At the r2SCAN level, cubic YScGaAl (space group F-43m, #216) shows a ratio of absorption cross-section to particle volume for a small sphere suspended in water at wavelengths of 400 to 700 nm of 12 μm²/μm³ and a ratio of absorption cross-section to particle volume for a small sphere suspended in water at wavelengths of 700 to 1350 nm of 3.3 μm²/μm³.

At the r2SCAN level, tetragonal Pu₅Ga₃ (space group I4/mcm, #140) shows a plasma energy ħω_p of 2.19 eV, a root-mean-square Fermi velocity of 2.08 ×10⁵ m/s, a resistivity–mean free path product (ρλ) of 28.9 ×10⁻¹⁶ Ω m², a smallest principal plasma frequency of 1.65 eV, an ωp,max of 2.99 eV and a ρλ product along the best axis of 18.2 ×10⁻¹⁶ Ω m².

According to PBEsol+DMFT, orthorhombic SrCuO₂ (space group Cmcm, #63) ([010] axis strained uniaxially by +1%) has a largest paramagnetic-state d-shell local moment at long times of 0.930 μB and an instantaneous d-shell moment (maximum over sites) of 0.974 μB.

According to r²SCAN + SOC, BaCa2LaCo (space group P4/mmm) has an orbital moment per Co atom (M ∥ c) of 0.065 μB and an orbital magnetic moment of cobalt with spins along the a axis of 0.047 μB.

At the r2SCAN level, La4Al2O9 (space group P21/c) shows a volume per atom of 15.7 Å^3/atom.

At the r²SCAN with HSE06 band edges level, a F dopant on an O site (F_O) in double perovskite Ba₂CaTeO₆ shows a transition level ε(+/−) measured from the VBM of 3.72 eV and a transition level ε(+/−) measured down from the CBM of 1.50 eV.

According to HSE06, cubic LiNbIrIn (space group F-43m, #216) has a calculated min. direct gap of 1.60 eV, a calculated fundamental gap including spin–orbit effects of 1.06 eV and a calculated smallest direct gap including spin–orbit coupling (SOC) of 1.51 eV.

At the HSE06 level, the (100) surface of CaNiSi3 (space group I4mm) (6.1 Å film) shows a vacuum work function of 4.10 eV.

At the r2SCAN level, rhombohedral La₃O₃Cl (space group R-3, #148) shows an ab-plane effective electron mass of 2.0 m0 and an electron effective mass along c of 15 m0.

In the lab, GaSb (sphalerite, F-43m) shows a band gap of 0.72 eV (at Γ). At the r²SCANh level, tetragonal GaSb (space group P4₂/mnm, #136) shows a calculated smallest valence-to-conduction band gap at the same k-point of 0.861 eV.

According to r²SCAN+rVV10 shifted to the HSE06 gap, monoclinic C₄H₁₄O₆P₂Sn (space group P2₁/c, #14) has a n (λ = 589 nm, E at 3° to c) of 1.60, an index of refraction along b at a wavelength of 589 nm of 1.62 and an index of refraction at 589 nm approximately perpendicular to the bc-plane of 1.65.

Experimentally, CsPrCdSe3 (Cmcm) has a = 4.356, b = 15.747, c = 11.348 Å (153 K, diffraction, on the paper's own axes). Experimentally, unstrained CsPrCdSe3 (orthorhombic, Cmcm) has a density of 5.318 g/cm³ (153 K, calculated from X-ray cell). According to PBEsol, orthorhombic CsPrCdSe₃ (space group Cmcm, #63) ((001) in-plane biaxial strain of -3%) has a unit cell dimension a of 4.206 Å, a lattice parameter b of 15.30 Å, a unit-cell parameter c of 11.31 Å, a calculated density of 5.684 g/cc, an avg. NN distance rNN of 2.804 Å and a minimum first-shell distance around Se of 2.592 Å.

According to r²SCAN+rVV10, orthorhombic UO₂Cl (space group Cmcm, #63) has an E_exf per unit area of 14.5 meV/Å^2, an E_exf of 29 meV/atom and a monolayer ionization energy of 6.84 eV.

According to r²SCAN+rVV10, monoclinic CaY₂Se₂S₂ (space group P2/m, #10) has an elastic tensor component C46 of 7.6 GPa.

At the r²SCAN+U level, tetragonal CrWO₄ (space group P-42₁m, #113) shows a bulk modulus B of 240 GPa.

According to r2SCAN, monoclinic AgRu(SO₄)₂ (001) (space group C2/m, #12) has a valence band maximum below the vacuum level of 5.01 eV.

According to r2SCAN, ilmenite-type MgTiO₃ has a maximum polar-mode LO frequency ωLO of 815 cm-1.

At the r²SCAN+rVV10 shifted to the HSE06 gap level, Ca2(O2)Br2 (space group C2/m) shows a direct-transition absorption onset at α = 1 × 10⁴ cm⁻¹ of 4.85 eV, a calculated onset–gap separation (E_onset − E_gap) of 0.31 eV, a direct-transition absorption onset at α = 10 × 10⁴ cm⁻¹ of 7.27 eV, a direct absorption coefficient at 589 nm of 0.00 per μm and an ideal solar cell efficiency for a 0.5 μm thick absorber with direct absorption only of 0.0 %.

According to r²SCAN+rVV10, monoclinic KMg₂BiSe (space group P2₁/c, #14) has a bulk modulus B of 28 GPa.

According to LDA, orthorhombic ZrAlSb₂ (space group Amm2, #38) has a density of states within about 0.2 eV of the Fermi energy of 0.307 states/eV per atom and a ⟨vF⟩ of 6.429 10⁵ m/s.

At the r2SCAN level, trigonal CuTi₂BSe₂ (space group P3m1, #156) shows a calculated density of 5.70 g/cc, an energy above the convex hull of competing phases of 313 meV/atom, a crystal binding energy relative to isolated atoms of 4.85 eV atom⁻¹ and a total DOS at the Fermi energy of 0.27 per eV per atom.

According to HSE06, Li2InCl3 (space group Immm) has a softest optical mode frequency at q = 0 (negative if unstable) of -27.02 cm-1.

At the PBEsol level, rhombohedral Ga₄AlBN₆ (space group R3, #146) shows an elastic stiffness c13 of 103.8 GPa, an elastic stiffness c33 of 410.4 GPa, an elastic stiffness c44 of 111.8 GPa, a Poisson's ratio νH in the Hill approximation of 0.250, a Vickers hardness HV from an empirical formula of 18.96 GPa and a longitudinal wave speed cL in a polycrystal of 8.305 km/s.

At the r²SCAN shifted to the HSE06 gap level, rhombohedral Li₄AlRh₃O₈ (space group R-3m, #166) shows an ordinary refractive index at 589 nm of 2.39 and an index of refraction along c at a wavelength of 589 nm of 2.13.

At the HSE06 level, Cs3Pt2O4 (space group Cmcm) shows a calculated VBM–CBM gap of 1.11 eV.

According to r2SCAN, cubic Mg₆RuO₈ (space group Fm-3m, #225) has a bulk modulus B of 145 GPa.

According to r2SCAN, trigonal SrCa₂Al₆C₆ (space group P-3m1, #164) has a formation energy from the elements of -0.31 eV atom⁻¹.

At the MACE-MPA-0 (machine-learned potential) level, rhombohedral Ir₃Ni (space group R-3m, #166) shows a volume per atom of 13.7 Å^3/atom.

At the r²SCAN+rVV10 level, TiN(100) on a ZrPtGe(001) substrate shows a work of separation of 1.75 J/m2, a shortest nearest-neighbour distance across the interface of 2.14 Å and a Φ(TiN) − Φ(ZrPtGe) of -1.66 eV.

At the r2SCAN level, rhombohedral Na₆NpO₆ (space group R-3, #148) shows a magnetization of 0.065 T.

According to r2SCAN, CaY2RhO6 (space group P21/c) has a principal EFG component Vzz at the Y site of -10.6 ×10²¹ V/m², a (Vxx − Vyy)/Vzz at the Y site of 0.79, a principal EFG component Vzz at the Ca site of 2.09 ×10²¹ V/m², a (Vxx − Vyy)/Vzz at the Ca site of 0.38, a size of the Ca NMR quadrupolar coupling CQ of 2.06 MHz and a highest Ca NQR frequency of 0.435 MHz.

At the r2SCAN level, tetragonal ScCu₂Si₂ (space group I4/mmm, #139) shows an electron-phonon resistivity at 300 K of 9.8 μΩ-cm.